Calculated properties

Compound, Space group, Theory, Result, measured
Ag2 Be1 O4 Si1, Pca2_1, r2SCAN, calculated minimum direct energy gap 1.23 eV, -
Ag2 Cd1 Se1 Si1 Te3, Cm, GW (G₀W₀@r2SCAN), calculated minimum direct energy gap 1.25 eV; quasiparticle renormalization factor Z at the VBM 0.76; Z(CBM) 0.78; calculated band-gap energy (incl. SOC) 1.14 eV; calculated lowest direct energy gap with spin–orbit effects 1.14 eV, -
Ba2 O6 Te1 Zn1, Fm-3m, HSE06, calculated minimum direct energy gap 2.76 eV; calculated band-gap energy (incl. SOC) 2.75 eV; theoretical density 6.94 g/cm^3; formation energy ΔE_cp relative to the most competing phases -25 meV/atom, "Ba2 O6 Te1 Zn1 (12-layer polytype, R-3m): band gap = 3.52 eV (powder, UV-visible absorption)"
Cd2 Na2 O3, P2_1/c, HSE06, calculated minimum direct energy gap 1.51 eV; calculated band-gap energy (incl. SOC) 1.51 eV, -
F9 Ni2 Pb1 Tl3, P-3m1, HSE06, calculated minimum direct energy gap 4.85 eV; calculated band-gap energy (incl. SOC) 4.55 eV, -
Mg1 O11 P4, P2_1/c, HSE06, calculated minimum direct energy gap 7.32 eV; calculated band-gap energy (incl. SOC) 7.30 eV, -
H2 Mg1 O7 P2, C2/c, HSE06, calculated minimum direct energy gap 7.99 eV; calculated band-gap energy (incl. SOC) 7.94 eV, -
H1 O2 P1 Y2, Cmcm, r2SCAN+D4, calculated minimum direct energy gap 1.13 eV, -